Calculated properties

Compound & Symmetry & Case & Method & Remark & Result & experiment \\
\hline
YAgAuIn & F-43m & - & r2SCAN meta-GGA & - & DOS at the Fermi level (SOC included) 0.35 per eV per atom & - \\
BaPtRhO6 & P312 & - & r2SCAN meta-GGA & - & averaged Ba self-IFC 69 N/m; averaged Pt self-IFC 644 N/m; averaged Rh self-IFC 557 N/m; averaged O self-IFC 200 N/m & - \\
Cr2ZrO8 & P-3m1 & conduction-band electrons & HSE06 + SOC & - & thermoelectric power (TEP) at room temperature with doping of 1e+18 per cubic centimetre -602 μV/K; thermoelectric power (TEP) at room temperature with doping of 1e+19 per cubic centimetre -405 μV/K; thermoelectric power (TEP) at room temperature with doping of 1e+20 per cubic centimetre -222 μV/K; thermoelectric power (TEP) at room temperature with doping of 1e+21 per cubic centimetre -80 μV/K & - \\
Y4Zn2Al & R-3m & - & MACE-MPA-0 (machine-learned potential) & - & E_form -0.24 eV atom⁻¹ & - \\
Sr3Pd2Sb3 & Cmcm & neutral antimony vacancy defect, Sb-rich limit & r2SCAN meta-GGA & - & formation energy E_f 1.84 eV & - \\
crystalline NbAlN2 on amorphous ZrO2 with 4.5 O/nm² between them & - & - & r2SCAN meta-GGA & a learned potential made the glass & vacuum WF of the gate electrode with the dielectric removed 5.797 eV & - \\
SmErPt & Pnma & - & r2SCAN meta-GGA & - & E_form -1.03 eV atom⁻¹ & - \\
Y2O2(SO4) & C2/c & absolute temperature 300 K & r2SCAN meta-GGA & - & 3rd-order/2nd-order force ratio in percent for thermal displacements with classical statistics 13; 4ph percentage of the scattering rate of heat-carrying modes 11; percentage of κ_lat carried by phonon coherences 8 & - \\
Au8Al2Si & Immm & - & r2SCAN meta-GGA & - & partial DOS of Au 5d states at E_F per eV and Au atom 0.089; partial DOS of Al 3p states at E_F per eV and Al atom 0.37; partial DOS of Si 3p states at E_F per eV and Si atom 0.42 & - \\
Sr2Ti2As2OF2 & I4/mmm & - & r2SCAN meta-GGA & - & 1D u_rms(Sr) at 0 K 0.042 Å; 1D u_rms(Ti) at 0 K 0.045 Å; 1D u_rms(As) at 0 K 0.041 Å; 1D u_rms(O) at 0 K 0.058 Å; 1D u_rms(F) at 0 K 0.062 Å & - \\
Fe3Ge2 & R-3m & - & r2SCAN meta-GGA & - & plasma energy 2.20 eV; root-mean-square Fermi velocity 2.22 ×10⁵ m/s; λ × ρ_0 24.3 ×10⁻¹⁶ Ω m²; lowest Drude plasma frequency 1.36 eV; maximum Drude plasma frequency 2.52 eV; ρλ along the most favorable axis 19.3 ×10⁻¹⁶ Ω m² & - \\
3R-MoS2 & R3m & +4.5% [11-20]/[0001] shear strain & PBEsol+DMFT & - & largest long-lived d-shell local moment in the paramagnetic state 0.047 μ_B; largest equal-time local magnetic moment of any d shell 1.719 μ_B & - \\
K4Mg3F10 & I4/mmm & - & HSE06 hybrid DFT & - & theoretical min. direct gap 9.28 eV; theoretical E_gap with SO coupling 9.08 eV & - \\
ordered Mg2Ge0.5Si0.5 & P4/mmm & absolute temperature 600 K & r2SCAN meta-GGA & - & phonon frequency below which 50% of the heat is carried 90 cm-1; phonon frequency below which 90% of the heat is carried 219 cm-1 & - \\
MgGa2TiO6 & R3 & conduction-band electrons & r2SCAN + SOC & - & thermoelectric power (TEP) at 900 K with doping of 1e+18 per cubic centimetre -878 μV/K; thermoelectric power (TEP) at 900 K with doping of 1e+19 per cubic centimetre -679 μV/K; thermoelectric power (TEP) at 900 K with doping of 1e+20 per cubic centimetre -481 μV/K; thermoelectric power (TEP) at 900 K with doping of 1e+21 per cubic centimetre -282 μV/K & - \\
alpha-MnMoO4 & C2/m & - & BLYP & - & V/N 14.9 Å³/atom & volume = 14.23 Å³/atom (diffraction) \\